DFT results

[r²SCAN] Au₅Zn₈ co-doped with Pt (2 of 10 Au sites) and Sn (5 of 16 Zn sites) (remark: it fails the test of stability): reaction volume change ΔV/V0 (elements → compound) = 0.233 %, enthalpy of formation from the elements = -0.197 eV/atom, formation energy relative to competing phases = 0.080 eV/atom
[r²SCAN] Y₃Ru₂Tl (P4/mmm): energy above the convex hull = 3 meV per atom, E_coh = 4.91 eV per atom, total density of states (TDOS) at EF = 0.51 per eV per atom, unrenormalised electronic heat capacity coefficient = 7.20 mJ/(mol K²), volumetric mass density = 8.41 g/cm3, formation energy with SOC = -0.426 eV per atom
[PBEsol+DMFT] BaNiSe3 (P63/mmc): electronic specific heat coefficient = 8.465 mJ/(mol K²)
[r²SCAN+rVV10] amorphous In64Zn21Ga9Sn6 oxide (remark: a learned potential made the glass): S_vib(300 K) = 2.68 k_B per atom, phonon zero-point energy = 60.7 meV per atom
[r²SCAN] Pt₃AgZn₂ (P4/mmm): energy above the convex hull = 10 meV per atom, E_coh = 4.25 eV per atom, total density of states (TDOS) at EF = 0.27 per eV per atom, unrenormalised electronic heat capacity coefficient = 3.84 mJ/(mol K²), volumetric mass density = 15.37 g/cm3, formation energy with SOC = -0.407 eV per atom
[r²SCAN] RbGaH₂AsO₄F₃ (C2/c): entropy of lattice vibrations at 50 K = 34 J/(mol K), entropy of lattice vibrations at 100 K = 86 J/(mol K), entropy of lattice vibrations at 200 K = 182 J/(mol K), entropy of lattice vibrations at 298 K = 258 J/(mol K), entropy of lattice vibrations at 600 K = 420 J/(mol K), entropy of lattice vibrations at 1000 K = 556 J/(mol K)
[a learned potential, harmonic, on a structure that the potential relaxed and DFT didn't] NiTiB₆N₆F₆ (P312): edge ratio ν_high/ν_low of the lowest-lying vibrational band gap predicted by an ML potential (1 for a gapless spectrum) = 1.01, zero-point vibrational energy (ZPVE) from a machine-learning interatomic potential = 117.8 meV per atom, vibrational entropy at 298 K from a machine-learning potential = 270 J/(mol K)
[r²SCAN+U, harmonic, at constant volume] 3R-copper indium oxide (CuInO2): CV at 298 K (harmonic, r²SCAN+U) = 80.0 J/(mol K)
[r²SCAN+rVV10] a-Sn₂₀.₈Al₁₂.₈Zn₂.₉O₆₃.₆ (remark: a learned potential made the glass): S_vib(300 K) = 2.09 k_B per atom, phonon zero-point energy = 75.4 meV per atom
[PBEsol+DMFT] ZrNi₂Cd₅ (I4/mmm), cell parameters taken from ZrNi₂Al₅: electronic specific heat coefficient = 11.704 mJ/(mol K²)
[r²SCAN] Zr3NbFe8 (R3m): energy above the convex hull = 15 meV per atom, E_coh = 5.21 eV per atom, total density of states (TDOS) at EF = 0.68 per eV per atom, unrenormalised electronic heat capacity coefficient = 19.1 mJ/(mol K²), volumetric mass density = 7.71 g/cm3
[PBEsol+DMFT] FeSc₂Si₂ (Immm): electronic specific heat coefficient = 10.015 mJ/(mol K²)
[PBEsol+DMFT] Mn₂InP₂ (Cmmm), cell parameters taken from Mn₂InB₂: electronic specific heat coefficient = 8.515 mJ/(mol K²)
[PBEsol+DMFT] TaCo₄Al₃ (I4/mmm): electronic specific heat coefficient = 39.344 mJ/(mol K²)
[PBEsol+DMFT] CaFeNiSi2 (I-4m2), (100) surface, 5.8 Å film: electronic specific heat coefficient = 38.330 mJ/(mol K²)
[PBEsol+DMFT] Gd₂Pd₆In (P3̄m1), ε_[0001] = -1.5%, uniaxial: electronic specific heat coefficient = 6.642 mJ/(mol K²)
[r²SCAN] zinc(II) nitrate (Zn(NO3)2) (Pa3̄): entropy of lattice vibrations at 50 K = 16.2 J/(mol K), entropy of lattice vibrations at 100 K = 54.0 J/(mol K), entropy of lattice vibrations at 200 K = 120.6 J/(mol K), entropy of lattice vibrations at 298 K = 171.9 J/(mol K), entropy of lattice vibrations at 600 K = 284.4 J/(mol K), entropy of lattice vibrations at 1000 K = 384.3 J/(mol K)
[r²SCAN] Sc₂GaAl₃ (Pmm2): energy above the convex hull = 34 meV per atom, E_coh = 4.15 eV per atom, total density of states (TDOS) at EF = 0.36 per eV per atom, unrenormalised electronic heat capacity coefficient = 5.04 mJ/(mol K²), volumetric mass density = 3.71 g/cm3
[PBEsol+DMFT] Pt₂NiZn(1 0 0) surface (I4/mmm), 3.9 Å thick: electronic specific heat coefficient = 15.800 mJ/(mol K²)
[r²SCAN+rVV10] Mg₂InBi₂ (P4/mbm): energy above the convex hull = 148 meV per atom, E_coh = 2.34 eV per atom, total density of states (TDOS) at EF = 0.34 per eV per atom, unrenormalised electronic heat capacity coefficient = 4.00 mJ/(mol K²), volumetric mass density = 7.17 g/cm3, formation energy with SOC = -0.053 eV per atom
[r²SCAN] amorphous zirconium-cobalt alloy (81 at.% Zr and 19 at.% Co) (remark: a learned potential made the glass): S_vib(300 K) = 4.67 k_B per atom, phonon zero-point energy = 25.0 meV per atom
[r²SCAN] ZrOs₂ (P6₃/mmc): energy above the convex hull = 0.0 meV per atom, E_coh = 7.74 eV per atom, total density of states (TDOS) at EF = 0.80 per eV per atom, unrenormalised electronic heat capacity coefficient = 5.67 mJ/(mol K²), volumetric mass density = 15.6 g/cm3, formation energy with SOC = -0.452 eV per atom; vs experimental value: Sommerfeld coefficient 8.01 mJ/(mol K²) (from the normal state's heat capacity, on a polycrystal)
[r²SCAN] NbIrSn (F-43m): heat capacity at constant volume (50 K) = 18.9 J/(mol K), heat capacity at constant volume (100 K) = 47.1 J/(mol K), heat capacity at constant volume (200 K) = 66.0 J/(mol K), heat capacity at constant volume (298 K) = 70.5 J/(mol K), heat capacity at constant volume (600 K) = 73.8 J/(mol K), heat capacity at constant volume (1000 K) = 74.4 J/(mol K)
[r²SCAN+rVV10] Sr₃InO (C2/c): energy above the convex hull = 114 meV per atom, E_coh = 3.65 eV per atom, total density of states (TDOS) at EF = 0.35 per eV per atom, unrenormalised electronic heat capacity coefficient = 4.10 mJ/(mol K²), volumetric mass density = 4.11 g/cm3
[PET-MAD, harmonic, at constant volume, on a structure that the potential relaxed and DFT didn't] AgBi₂SbO₆ (Pbcn): harmonic phonon heat capacity at 298 K calculated with a machine-learned potential = 203 J/(mol K)
[r²SCAN, harmonic] silver(I) sulfide (Ag2S) (P2₁2₁2₁): upper-to-lower edge frequency ratio of the lowest phonon band gap (r2SCAN, 1 if no gap) = 1.42, ZPVE (r²SCAN) = 22.9 meV per atom, r²SCAN-calculated S_vib at 298 K = 135.6 J/(mol K); vs experimental value: Ag2S (α): standard entropy 34.8 cal/(mol K) (298 K)
[r²SCAN] Ni3Sn-type lanthanum trialuminide (LaAl3) (P6₃/mmc): entropy of lattice vibrations at 50 K = 8.0 J/(mol K), entropy of lattice vibrations at 100 K = 32.4 J/(mol K), entropy of lattice vibrations at 200 K = 80.4 J/(mol K), entropy of lattice vibrations at 298 K = 115.2 J/(mol K), entropy of lattice vibrations at 600 K = 182.0 J/(mol K), entropy of lattice vibrations at 1000 K = 232.0 J/(mol K)
[r²SCAN+U, quasi-harmonic to first order, at constant pressure, with the electrons' part, if any] A-site-ordered perovskite LaMn₃Cr₄O₁₂: heat capacity at constant pressure at room temperature (r2SCAN+U) = 372 J/(mol K)
[PET-OMAD-S (machine-learned potential)] RuIr₃Ga₄ (Im3̄m): mean linear thermal expansivity at room temperature = 10.51 ppm/K, average Grüneisen parameter at room temperature = 2.380, heat capacity at constant pressure (300 K) = 193.68 J/(mol K), 298.15 K entropy = 274.32 J/(mol K)
[r²SCAN] BaGaSnH (P3m1): entropy of lattice vibrations at 50 K = 21.2 J/(mol K), entropy of lattice vibrations at 100 K = 55.2 J/(mol K), entropy of lattice vibrations at 200 K = 101.2 J/(mol K), entropy of lattice vibrations at 298 K = 131.6 J/(mol K), entropy of lattice vibrations at 600 K = 191.2 J/(mol K), entropy of lattice vibrations at 1000 K = 239.2 J/(mol K)
[r²SCAN] Ca₃Au₃Si (C2/m): energy above the convex hull = 52 meV per atom, E_coh = 3.78 eV per atom, total density of states (TDOS) at EF = 0.44 per eV per atom, unrenormalised electronic heat capacity coefficient = 7.28 mJ/(mol K²), volumetric mass density = 7.48 g/cm3, formation energy with SOC = -0.769 eV per atom
[r²SCAN] Hf₂NbC₃ (P3̄m1): energy above the convex hull = 0.0 meV per atom, E_coh = 7.95 eV per atom, total density of states (TDOS) at EF = 0.25 per eV per atom, unrenormalised electronic heat capacity coefficient = 3.48 mJ/(mol K²), volumetric mass density = 11.17 g/cm3, formation energy with SOC = -0.953 eV per atom